Formula; Symmetry; System; Functional; Result; observed
LiInP2O7; P21, #4; (100) face, terminated by O over O, from the bulk band edges; r²SCAN; surface IP 7.92 eV; -
SF4; Fdd2, #43; (010) face; r2SCAN+rVV10; surface IP 8.62 eV; -
rock-salt BaTe; -; (110) face, terminated by BaTe over BaTe, from the bulk band edges; r2SCAN+rVV10; surface IP 4.61 eV; BaTe (cubic, Fm-3m): surface ionisation energy = 4.8 eV (298 K, photoelectric threshold)
CrThS3; Pnma, #62; (001) face, terminated by S over 2 Cr, from the bulk band edges; r²SCAN; surface IP 4.13 eV; -
α-SnS; Pnma, #62; (100) face; r2SCAN+rVV10; surface IP 4.60 eV; surface ionisation energy = 4.87 eV (orthorhombic (GeS-type, Pnma), (100) face, XPS secondary cut-off)
monoclinic AgSCN; -; (10-1) face, terminated by S over C, from the bulk band edges; HSE06; surface IP 6.41 eV; -
SnHfSe3; P21/m, #11; free-standing 2D crystal, thickness 1 layer; rVV10; surface IP 5.18 eV; -
ordered Sn0.5Ge0.5Bi2Te4; -; Sb substitutional on Bi (SbBi) (site 1 of 2) in a sheet, x_Sb = 12.5%; LDA; IP 4.98 eV; -
LuNb6Cl18; R-3, #148; (01-12) face, terminated by 2 Cl over Cl, from the bulk band edges; HSE06; surface IP 5.42 eV; -
Ba2MgSO6; Fm-3m, #225; (110) face, 8.2 Å slab; r²SCAN; surface IP 5.17 eV; -
Mg2ZnTe3; Cc, #9; (33-1) face, terminated by Mg2ZnTe3 over Mg2ZnTe3, from the bulk band edges; r2SCAN+rVV10; surface IP 5.86 eV; -
alpha-Na3AlH6; -; (001) face, terminated by H over 2 Na, from the bulk band edges; HSE06; surface IP 5.05 eV; -
Ba4Hf3TiO12; Amm2; (100) surface, ending in BaO over TiO2, from the bulk band edges; r²SCAN; surface IP 3.44 eV; -
ordered Cd0.125Zn0.875Se; F-43m, #216; (210) face, terminated by Se (out of 3 Se) over Se, from the bulk band edges; HSE06; surface IP 6.74 eV; -